DFT results

Crystal & Symmetry & measured & Functional & Bulk modulus B0 [GPa] \\
\hline
α-MoB2 & P6/mmm, no. 191 & bulk modulus 317 GPa (powder, synchrotron XRD in a diamond anvil cell to 32.1 GPa) & PBEsol & 321 \\